Calculated properties

r2SCAN+rVV10 predicts that CeNdH2Br4 (P-6m2) (remark: 4f levels left out) has a calculated direct gap E_g^dir of 0.95 eV.
r2SCAN gives Ca2Ir3CuGe4 (P-4m2) a plasma frequency of 4.14 eV, an rms electron group velocity at E_F of 4.74 ×10⁵ m/s, a ρ·λ of 14.5 ×10⁻¹⁶ Ω m², a minimum plasma frequency of 2.74 eV, a maximum plasma frequency of 4.69 eV and a ρ_0λ along the best axis of 11.6 ×10⁻¹⁶ Ω m².
r2SCAN predicts that CsSmP4O12 (P2_1/c) has an O 2p orbital occupancy per atom of 5.0 and an oxygen 2p band centre (filled states only, valence band top at zero) of -2.61 eV.
r2SCAN predicts that VCr3 (Fm-3m) has a real part ε_1 of the complex permittivity for 633 nm light of 24 and an imaginary relative permittivity (2nk) at 633 nm of 29.
HSE06+SOC gives holes in Cu2CrS4 (I-42m) a 300 K Seebeck coefficient when doped to 1e+18 carriers per cubic centimeter of 589 μV/K, a 300 K Seebeck coefficient when doped to 1e+19 carriers per cubic centimeter of 391 μV/K, a 300 K Seebeck coefficient when doped to 1e+20 carriers per cubic centimeter of 195 μV/K and a 300 K Seebeck coefficient when doped to 1e+21 carriers per cubic centimeter of 55 μV/K.
Measurements on Pb2O3 (P21/c) find a volume of 15.28 Å³/atom (diffraction). LAK gives Pb2O3 (P21/c) a volume per atom of 16 Å^3/atom.
r2SCAN with HSE06 band edges predicts that cobalt/SiGe(110) has a barrier height Φ_Bn of 0.808 eV and a barrier height Φ_Bp of 0.227 eV.
r2SCAN+U gives ZnFeAs2O7 (P2_1/c) a density of states effective mass for electrons of 0.36 m_e, a 300 K effective density of conduction-band states N_C of 5.4e+18 per cm³, a separation between the lowest conduction band and the next one of the same spin of 1.67 eV, a valence-band density-of-states effective mass of 18 m_e, an effective density of states in the valence band at 300 K of 1.9e+21 per cm³ and a splitting between the top valence band and the next same-spin band of 0.00 eV.
r2SCAN+D3(BJ) predicts that the Zn_Ag defect in AuAgF5 (C2/c) (1/4 substitution) has a lattice parameter a of 6.441 Å, a lattice constant b of 7.708 Å, a unit-cell parameter c of 7.650 Å, an average distance from the dopant site to its 4 nearest neighbors of 1.980 Å and a change in cell volume per atom of 2.359 %.
In the lab, ScRu (Pm-3m) shows a formation enthalpy of -89 kJ/mol (powder, direct synthesis calorimetry). PBE+D3 gives CsCl-type ScRu a formation energy per atom of -0.6 eV per atom.
r2SCAN gives HfNiSi (P6_3mc) a volume per atom of 15 Å^3/atom.
r2SCAN predicts that SrY2BiSe6 (P-1) has a net magnetic moment μ of 0.0 μB per atom.
Experimentally, AlAs (F-43m) has a volume of 22.67 Å³/atom (diffraction). r2SCANh predicts that AlAs has a volume per atom of 23 Å^3/atom.
When Co2C (Pnnm) is measured, the formation enthalpy is 16.7 kJ/mol (298 K). r2SCAN+rVV10 gives Co2C (Pbcn) a formation energy per atom of 0.2 eV per atom.
r2SCAN+SOC predicts that Cu2HgGeSe2S2 (C2) (remark: The undoped crystal's own electrons and holes change the coefficient by 10 μV/K or more up to 10¹⁹ per cm³ at 300 K, up to 10²⁰ at 600 K and up to 10²⁰ at 900 K, and the second set's often at heavier doping and lower temperature too. Those values, of which some even have their sign reversed, hang on the gap, and on giving electrons and holes the same relaxation time. r2SCAN usually makes a gap too narrow. HSE06 gives these bands a gap of 0.74 eV) has a thermoelectric power of the undoped crystal along its least conducting principal axis at 300 K of -132 μV/K, a thermoelectric power of the undoped crystal along its least conducting principal axis at 600 K of -93 μV/K and a thermoelectric power of the undoped crystal along its least conducting principal axis at 900 K of -90 μV/K.
r2SCAN predicts that Cr2CoRh9 (P4/mmm) has a net magnetic moment μ of 0.0 μB per atom.
r2SCAN predicts that NaAg2RhF6 (R-3) has a d_NN(Rh–F) of 1.98 Å, a d_NN(Na–F) of 2.24 Å and a d_NN(Ag–F) of 2.36 Å.
r2SCAN predicts that In2Ga2Ge (P4/mbm) has a width of the energy range where the principal components of Re ε differ in sign of 0.00 eV and a mean ε2 over 800–2500 nm (interband only, no Drude term) of 103.
PBEsol predicts that Ba4SbCl5 (Immm) has a bulk elastic modulus of 27 GPa.
r2SCAN predicts that Zr5Si4 (P6_3/mcm) has a ħω_p (intraband, unscreened) of 3.15 eV, a lowest unscreened intraband plasma energy over electric-field directions of 2.30 eV, a lowest volume plasmon energy E_p of 17.69 eV, a solar absorptance of an opaque sample of 47 %, a light transmittance τ_v of a 10 nm layer of 22 % and a width of the energy range where the principal components of Re ε differ in sign of 0.00 eV.
PBEsol gives HfGeSe4 (I4_1/a) (-1.2% strain applied along the [100] axis) (remark: without LO-TO splitting) a highest phonon wavenumber at q = 0 (without LO–TO splitting) of 252 1/cm.
HSE06 gives the Li_Sr defect in Rb2SrThS4 (P2/m) a transition level (3+/+) above E_v of 0.44 eV, a transition level (3+/+) below E_c of 2.76 eV, a transition level (+/−) above E_v of 1.08 eV and a transition level (+/−) below E_c of 2.12 eV.
r2SCAN predicts that BaIn2ZrF8 (P2/m) has an electric field gradient V_zz at Ba of 5.88 ×10²¹ V/m², a quadrupole asymmetry parameter for barium of 0.73, a modulus of the barium nuclear quadrupole coupling e²Qq/h of 33.6 MHz, a highest nuclear quadrupole resonance frequency of barium of 18.2 MHz, an electric field gradient V_zz at In of 6.26 ×10²¹ V/m² and a quadrupole asymmetry parameter for indium of 0.23.
r2SCAN+rVV10 gives F-43m GaN(110) on Pnma YCrO3(001) a work of separation (WoS) of 2.62 J m-2, a minimum interfacial distance of 1.86 Å and an interface dipole (ID) of 1.11 eV.
HSE06 gives C2H6Ag2N12 (C2/c) a calculated direct gap E_g^dir of 1.95 eV and a calculated band-gap energy (incl. SOC) of 1.71 eV.
HSE06 gives C7H7Cl2NO2S (P-1) a calculated direct gap E_g^dir of 4.75 eV and a calculated band-gap energy (incl. SOC) of 4.59 eV.
r2SCAN+U gives Mg14NiCrO16 (P4/mmm) an average QTAIM atomic volume of Mg of 4.5 Å^3, an average QTAIM atomic volume of Ni of 9.2 Å^3, an average QTAIM atomic volume of Cr of 8.6 Å^3 and an average QTAIM atomic volume of O of 13.7 Å^3.
r2SCAN gives Y2Ni12P7 (P-3) an average QTAIM atomic volume of Y of 13.4 Å^3, an average QTAIM atomic volume of Ni of 10.8 Å^3 and an average QTAIM atomic volume of P of 14.6 Å^3.
AM05 gives the (110) surface of ScPd5Zn4 (P4/mmm) (9.0 Å film) a workfunction of 4.0 eV.
r2SCAN+rVV10 with HSE06 band edges predicts that Fm-3m PbS(100) on I4/mcm KN3(001) has a valence band offset of PbS with respect to KN3 of 2.54 eV.
PBEsol+DMFT at 600 K with a fixed double counting predicts that A15 Nb3Pt has a DMFT magnetic-ion character of the band-edge states (lesser of the two edge values, 0 if there is no gap or a broad band defines it) of 0.00 %.
r2SCAN predicts that Ti9In2Ga (P4/mmm) has a Ga 4s orbital occupancy per atom of 1.2, an occupied Ga 4s band center relative to the Fermi level of -6.94 eV, a Ga 4p orbital occupancy per atom of 2.9 and an occupied Ga 4p band center relative to the Fermi level of -2.49 eV.